Simulation summary

crystal; symmetry; theory; result; experiment
Ir3PtSc4; R-3m; r2SCAN meta-GGA; "unscreened free-carrier plasma energy ħω_p 5.37 eV; lowest plasmon frequency 12.37 eV; Q_LSP (−ε′/ε″) at 633 nm 0.71; total solar absorptance of an opaque surface 38 %; luminous transmittance of a 10 nm thick film 47 %; width of the hyperbolic frequency range 0.00 eV"; -
MgThZn; P-62m; r2SCAN meta-GGA; "unscreened free-carrier plasma energy ħω_p 1.93 eV; lowest of the three principal unscreened plasma energies 1.77 eV; lowest plasmon frequency 12.79 eV; Q_LSP (−ε′/ε″) at 633 nm 0.76; total solar absorptance of an opaque surface 31 %; luminous transmittance of a 10 nm thick film 20 %"; -
Hf5Ru6Zr; Cmmm; r2SCAN meta-GGA; "unscreened free-carrier plasma energy ħω_p 4.17 eV; lowest of the three principal unscreened plasma energies 4.07 eV; lowest plasmon frequency 12.75 eV; total solar absorptance of an opaque surface 47 %; luminous transmittance of a 10 nm thick film 22 %; width of the hyperbolic frequency range 0.00 eV"; -
half-Heusler PtSbYb; -; r2SCAN meta-GGA; "unscreened free-carrier plasma energy ħω_p 2.64 eV; lowest plasmon frequency 14.08 eV; total solar absorptance of an opaque surface 60 %; luminous transmittance of a 10 nm thick film 38 %; mean imaginary dielectric constant ε₂ due to interband transitions at wavelengths of 800 to 2500 nm 9.6"; -
Au2RhZn3Zr3; P-62m; r2SCAN meta-GGA; "unscreened free-carrier plasma energy ħω_p 3.14 eV; lowest of the three principal unscreened plasma energies 2.28 eV; lowest plasmon frequency 13.79 eV; total solar absorptance of an opaque surface 44 %; luminous transmittance of a 10 nm thick film 20 %; width of the hyperbolic frequency range 0.00 eV"; -
WMo2; I4/mmm; r2SCAN meta-GGA; "unscreened free-carrier plasma energy ħω_p 7.95 eV; lowest plasmon frequency 10.86 eV; total solar absorptance of an opaque surface 35 %; luminous transmittance of a 10 nm thick film 15 %; width of the hyperbolic frequency range 0.00 eV; mean imaginary dielectric constant ε₂ due to interband transitions at wavelengths of 800 to 2500 nm 20"; -
Ti4ZnInN2; P-6m2; r2SCAN meta-GGA; "unscreened free-carrier plasma energy ħω_p 2.43 eV; lowest of the three principal unscreened plasma energies 1.97 eV; lowest plasmon frequency 14.69 eV; total solar absorptance of an opaque surface 44 %; luminous transmittance of a 10 nm thick film 22 %; width of the hyperbolic frequency range 0.00 eV"; -
C14 Os2Y; P6_3/mmc; r2SCAN meta-GGA; "unscreened free-carrier plasma energy ħω_p 4.01 eV; lowest of the three principal unscreened plasma energies 3.78 eV; Q_LSP (−ε′/ε″) at 633 nm 0.11; total solar absorptance of an opaque surface 37 %; luminous transmittance of a 10 nm thick film 16 %; mean imaginary dielectric constant ε₂ due to interband transitions at wavelengths of 800 to 2500 nm 49"; -
cubic rhenium trioxide; Pm-3m; r2SCAN meta-GGA; "unscreened free-carrier plasma energy ħω_p 5.87 eV; lowest plasmon frequency 2.32 eV; transparency bandwidth above the plasmon resonance 0.68 eV; Q_LSP (−ε′/ε″) at 633 nm 6.4; total solar absorptance of an opaque surface 29 %; luminous transmittance of a 10 nm thick film 95 %"; plasma energy = 5.5 eV (by Drude analysis of optical data, on a bulk sample)
LaMgCdGe2; I-4m2; r2SCAN meta-GGA; "unscreened free-carrier plasma energy ħω_p 4.77 eV; lowest of the three principal unscreened plasma energies 3.70 eV; lowest plasmon frequency 13.16 eV; total solar absorptance of an opaque surface 44 %; luminous transmittance of a 10 nm thick film 24 %; width of the hyperbolic frequency range 0.04 eV"; -
CaGeIr2Ti; I-4m2; r2SCAN meta-GGA; "unscreened free-carrier plasma energy ħω_p 3.57 eV; lowest plasmon frequency 14.85 eV; total solar absorptance of an opaque surface 49 %; luminous transmittance of a 10 nm thick film 24 %; width of the hyperbolic frequency range 0.00 eV; mean imaginary dielectric constant ε₂ due to interband transitions at wavelengths of 800 to 2500 nm 23"; -
CuIn4Sr; Cmcm; r2SCAN meta-GGA; "unscreened free-carrier plasma energy ħω_p 5.02 eV; lowest of the three principal unscreened plasma energies 4.75 eV; lowest plasmon frequency 11.36 eV; Q_LSP (−ε′/ε″) at 633 nm 0.86; total solar absorptance of an opaque surface 26 %; luminous transmittance of a 10 nm thick film 20 %"; -